DFT results

When Mg2Pd3Sb (space group P-3m1) is calculated with r2SCAN, the mean atomic volume is 16.6 A^3/atom.
When Ge4MgS2 (space group P-3m1) is calculated with HSE06+D3, the mean atomic volume is 21.1 A^3/atom.
When CdMn2Cl6 (space group P-31m) is calculated with r²SCAN+rVV10, the mean atomic volume is 23.3 A^3/atom.
We ran r2SCAN on MnOS3Sr2 (space group P-1) and found that its mean atomic volume is 22.1 A^3/atom.
When silver metasilicate (space group P212121) is calculated with r2SCAN, the mean atomic volume is 13.4 A^3/atom. Experimentally, it has a volume of 13.35 Å³/atom (diffraction).
When Co2Cu3Mo3 (space group P-62m) is calculated with PBEsol, the mean atomic volume is 13.0 A^3/atom.
We ran LDA on AlB4NP4 (space group R3m) (at 10 GPa) and found that its mean atomic volume is 10.7 A^3/atom.
When Bi2TeO6 (space group Cmce) (-1% biaxial strain in the (100) plane) is calculated with MACE-MPA-0+D3(BJ) (machine-learned potential), the mean atomic volume is 13.6 A^3/atom.